DFT results

We ran HSE06+D3(BJ) on AuOCl (P-1) and found that its V/N is 18 A^3/atom. Measurements on AuOCl (R-3) find a volume of 18.98 Å³/atom (diffraction). We ran r²SCAN+rVV10 on Si2Se (P2_1/m) and found that its V/N is 23 A^3/atom. When C8H16N2O8S2 (P-1) (uniaxial [001] strain of -0.5%) is calculated with PET-MAD-S 1.6+D3(BJ) (machine-learned potential), the V/N is 9 A^3/atom. Experiment gives unstrained C8H16N2O8S2 (P-1) a volume of 9.32 Å³/atom (295 K, diffraction). When CdHgAs2P2 (C222) (2 + 2 superlattice) is calculated with PET-OMAD-S (machine-learned potential), the V/N is 23 A^3/atom. When CsKPdC2 (C2/m) is calculated with r²SCAN, the V/N is 27 A^3/atom. We ran GGA-PBEsol on Sc3As2Se (P6_3/mmc) (uniaxial [0001] strain of -3%) and found that its V/N is 20 A^3/atom. When ZrSnO4 (I4_1/a) is calculated with r²SCAN, the V/N is 11 A^3/atom. When SrYCoO4 (C2) is calculated with r²SCAN+U, the V/N is 12 A^3/atom. We ran r²SCAN+D3(BJ)-ATM on PdAu6Ga (I4/mmm) and found that its V/N is 17 A^3/atom. When NbVCr (Imma) is calculated with r²SCAN, the V/N is 14 A^3/atom. We ran PBEsol+D3(BJ) on rhombohedral perovskite LaAlO3 ((0001) biaxial strain, ε = -4.5%) and found that its V/N is 10 A^3/atom. Experimentally, unstrained LaAlO3 (R-3c) has a volume of 11.05 Å³/atom (diffraction). When ScPdNi4 (F-43m) (+3% uniaxial strain along [110]) is calculated with r²SCAN, the V/N is 13 A^3/atom. When MnGa (P213) (at 5 GPa) is calculated with HSE, the V/N is 15 A^3/atom. When Sr2LaRh (P4/nmm) is calculated with r²SCAN, the V/N is 40 A^3/atom. When MgGaVS3Se (Cm) is calculated with GGA-PBEsol, the V/N is 23 A^3/atom. We ran r²SCAN+rVV10 on K4Cu2(O2)(OH)6·10H2O (P-1) and found that its V/N is 10 A^3/atom. We ran r²SCAN on LaAs2P3 (P2_1/m) and found that its V/N is 22 A^3/atom. We ran r²SCAN on AgZn2GaSe4 (I-42m) (uniaxial [110] strain of -2.4%) and found that its V/N is 24 A^3/atom. We ran r²SCAN on TeS2 (P4_12_12) and found that its V/N is 28 A^3/atom. When Li2ZnGeS4 (Pc) is calculated with r²SCAN, the V/N is 20 A^3/atom. Measurements on it find a volume of 19.84 Å³/atom (296 K, diffraction). We ran HSE on AgIn8Ga7Al16O48 (P1) and found that its V/N is 12 A^3/atom. When Tl2BeSiS4 (C2) is calculated with r²SCAN, the V/N is 24 A^3/atom. We ran r²SCAN on Na3Ca2AuO6 (C2/m) and found that its V/N is 13 A^3/atom. When CsRb2TaPo4 (I-42m) is calculated with GGA-PBEsol, the V/N is 45 A^3/atom.